Mg2O3V (P-3m1), 300 K
functional: r2SCAN+U
Λ_median of heat-carrying phonons: 27 nm
median phonon group velocity (heat-carrying modes): 4.3 km s⁻¹
median relaxation time of heat-carrying phonons: 7.5 ps

LiNbO3-type MgO3Sn, point defect Mg_Sn
functional: r2SCAN with HSE06 band edges
remark: further charges may be stable
unpaired electron number in the q = +2 state: 0.00
unpaired electron number in the q = 0 state: 0.00
unpaired electron number in the q = -1 state: 1
unpaired electron number in the q = -2 state: 0.00

C2Ga2Nb3V (P3m1)
functional: r²SCAN
bulk modulus B: 182 GPa

Se2Te (Cmmm)
functional: HSE06
calculated E_gap: 0.0 eV

PdSb2O6 (P-31m)
functional: r²SCAN
shortest Sb–O distance: 1.99 angstrom
shortest Pd–O distance: 2.27 angstrom

Fe4Ge4ScZr2 (Immm)
functional: r²SCAN
largest sphere-integrated spin magnetisation: 2.45 μ_B
stabilization energy of the best altermagnetic state over the best competing magnetic state: -133 meV per magnetic atom

AlLiO6Si2 (C2/c)
functional: rev-vdW-DF2
bulk modulus B: 138 GPa
observed: bulk modulus = 138.3 GPa (low-pressure clinopyroxene C2/c, single crystal, single-crystal X-ray diffraction compression)

ZrTi3Cr2Mn6 (P3m1), (10-12) surface
functional: r²SCAN
surface formation energy: 2.2 J/m2

cubic silver phosphate (110)/orthorhombic lanthanum yttrium oxide (100) heterojunction
functional: r2SCAN+rVV10 with HSE06 band edges
ΔEv (Ag3PO4 relative to LaYO3): -0.37 eV
ΔEc (Ag3PO4 relative to LaYO3): -4.95 eV

CuHO4P(10-11) (R-3), terminated by CuHO2 over O and O, from the bulk band edges
functional: r²SCAN
surface ionisation energy: 7.6 eV

orthorhombic PtGeSe(010) with a hexagonal tantalum diboride (10-12) overlayer
functional: r2SCAN+rVV10 with HSE06 band edges
remark: this method failed a lab check: a barrier's change between two metals on one substrate
n-type barrier height: 0.13 eV
p-type barrier height: 0.76 eV

BiBrNd(100) (P4/nmm)
functional: r2SCAN+rVV10
work function: 3.6 eV